Calculations on La2AgBiS5 in Pnma with r2SCAN yield a phonon entropy at 50 K of 53.1 J/(mol K), a phonon entropy at 100 K of 131.4 J/(mol K), a phonon entropy at 200 K of 252.9 J/(mol K), a phonon entropy at 298 K of 335.7 J/(mol K), a phonon entropy at 600 K of 487.8 J/(mol K) and a phonon entropy at 1000 K of 601.2 J/(mol K).
Calculations on triclinic Ta2Bi4O11 in P-1 with r2SCAN yield a phonon entropy at 50 K of 54 J/(mol K), a phonon entropy at 100 K of 148 J/(mol K), a phonon entropy at 200 K of 313 J/(mol K), a phonon entropy at 298 K of 442 J/(mol K), a phonon entropy at 600 K of 706 J/(mol K) and a phonon entropy at 1000 K of 915 J/(mol K). Experimentally, Ta2Bi4O11 (phase not stated) has a standard entropy of 449.6 J/(mol K) (298.15 K, low-temperature heat capacity).
Calculations on orthorhombic Li2Si2O5 in Pbcn with r2SCAN yield a phonon entropy at 50 K of 4.5 J/(mol K), a phonon entropy at 100 K of 22.5 J/(mol K), a phonon entropy at 200 K of 71.1 J/(mol K), a phonon entropy at 298 K of 120.6 J/(mol K), a phonon entropy at 600 K of 239.4 J/(mol K) and a phonon entropy at 1000 K of 342.9 J/(mol K). In the lab, Li2Si2O5 (Ccc2) shows a standard entropy of 122.1 J/(mol K) (powder, 298.15 K, adiabatic calorimetry).
With r2SCAN, we obtain for L12-ordered Pt3Co a phonon entropy at 50 K of 16.4 J/(mol K), a phonon entropy at 100 K of 54.8 J/(mol K), a phonon entropy at 200 K of 112.4 J/(mol K), a phonon entropy at 298 K of 150.0 J/(mol K), a phonon entropy at 600 K of 218.4 J/(mol K) and a phonon entropy at 1000 K of 268.8 J/(mol K).
With r2SCAN, we obtain for YMgAlS4 in Imma a phonon entropy at 50 K of 12.6 J/(mol K), a phonon entropy at 100 K of 49.0 J/(mol K), a phonon entropy at 200 K of 126.0 J/(mol K), a phonon entropy at 298 K of 184.8 J/(mol K), a phonon entropy at 600 K of 299.6 J/(mol K) and a phonon entropy at 1000 K of 387.1 J/(mol K).
With r2SCAN+rVV10, we obtain for tetragonal Cd2GeSiAs4 in I-4 a phonon entropy at 50 K of 42.4 J/(mol K), a phonon entropy at 100 K of 105.6 J/(mol K), a phonon entropy at 200 K of 208.0 J/(mol K), a phonon entropy at 298 K of 279.2 J/(mol K), a phonon entropy at 600 K of 412.8 J/(mol K) and a phonon entropy at 1000 K of 513.6 J/(mol K).
Calculations on trigonal Zr2HfBa3O9 in P-3m1 with r2SCAN yield a phonon entropy at 50 K of 34 J/(mol K), a phonon entropy at 100 K of 117 J/(mol K), a phonon entropy at 200 K of 268 J/(mol K), a phonon entropy at 298 K of 384 J/(mol K), a phonon entropy at 600 K of 621 J/(mol K) and a phonon entropy at 1000 K of 806 J/(mol K).
With r2SCAN, we obtain for Zr2N2Se in P63/mmc a phonon entropy at 50 K of 5.5 J/(mol K), a phonon entropy at 100 K of 26.5 J/(mol K), a phonon entropy at 200 K of 70.5 J/(mol K), a phonon entropy at 298 K of 107.0 J/(mol K), a phonon entropy at 600 K of 183.5 J/(mol K) and a phonon entropy at 1000 K of 245.0 J/(mol K).
Calculations on Ba4P2S in Fd-3m with r2SCAN+rVV10 yield a phonon entropy at 50 K of 56.0 J/(mol K), a phonon entropy at 100 K of 130.2 J/(mol K), a phonon entropy at 200 K of 233.8 J/(mol K), a phonon entropy at 298 K of 299.6 J/(mol K), a phonon entropy at 600 K of 419.3 J/(mol K) and a phonon entropy at 1000 K of 508.2 J/(mol K).
With r2SCAN+rVV10, we obtain for orthorhombic Al4CaTe7 in Pmn21 a phonon entropy at 50 K of 85 J/(mol K), a phonon entropy at 100 K of 197 J/(mol K), a phonon entropy at 200 K of 356 J/(mol K), a phonon entropy at 298 K of 463 J/(mol K), a phonon entropy at 600 K of 665 J/(mol K) and a phonon entropy at 1000 K of 816 J/(mol K).
Calculations on tetragonal Cd2OS in I-42d with r2SCAN yield a phonon entropy at 50 K of 22.0 J/(mol K), a phonon entropy at 100 K of 51.2 J/(mol K), a phonon entropy at 200 K of 97.6 J/(mol K), a phonon entropy at 298 K of 131.2 J/(mol K), a phonon entropy at 600 K of 196.8 J/(mol K) and a phonon entropy at 1000 K of 246.8 J/(mol K).
Calculations on orthorhombic NaIO3 in Pnma with r2SCAN yield a phonon entropy at 50 K of 13.5 J/(mol K), a phonon entropy at 100 K of 40.0 J/(mol K), a phonon entropy at 200 K of 88.0 J/(mol K), a phonon entropy at 298 K of 125.0 J/(mol K), a phonon entropy at 600 K of 201.0 J/(mol K) and a phonon entropy at 1000 K of 262.0 J/(mol K). As measured, it has a standard entropy of 135.1 J/(mol K) (298 K).
With r2SCAN, we obtain for rhombohedral AlZnAsS in R3m a phonon entropy at 50 K of 10.8 J/(mol K), a phonon entropy at 100 K of 34.8 J/(mol K), a phonon entropy at 200 K of 79.6 J/(mol K), a phonon entropy at 298 K of 113.2 J/(mol K), a phonon entropy at 600 K of 178.8 J/(mol K) and a phonon entropy at 1000 K of 228.8 J/(mol K).
With r2SCAN, we obtain for monoclinic Cu7BaK3S6 in C2/m a phonon entropy at 50 K of 80 J/(mol K), a phonon entropy at 100 K of 230 J/(mol K), a phonon entropy at 200 K of 457 J/(mol K), a phonon entropy at 298 K of 612 J/(mol K), a phonon entropy at 600 K of 899 J/(mol K) and a phonon entropy at 1000 K of 1114 J/(mol K).
With r2SCAN, we obtain for α-Na2Si2O5 a phonon entropy at 50 K of 9.9 J/(mol K), a phonon entropy at 100 K of 39.6 J/(mol K), a phonon entropy at 200 K of 103.5 J/(mol K), a phonon entropy at 298 K of 158.4 J/(mol K), a phonon entropy at 600 K of 282.6 J/(mol K) and a phonon entropy at 1000 K of 387.0 J/(mol K). Measurements on it find a standard entropy of 39.4 cal/(mol K) (α, 298 K).
Calculations on rhombohedral AuYTe2 in R3m with r2SCAN+rVV10 yield a phonon entropy at 50 K of 39.6 J/(mol K), a phonon entropy at 100 K of 87.2 J/(mol K), a phonon entropy at 200 K of 149.2 J/(mol K), a phonon entropy at 298 K of 187.6 J/(mol K), a phonon entropy at 600 K of 256.4 J/(mol K) and a phonon entropy at 1000 K of 307.2 J/(mol K).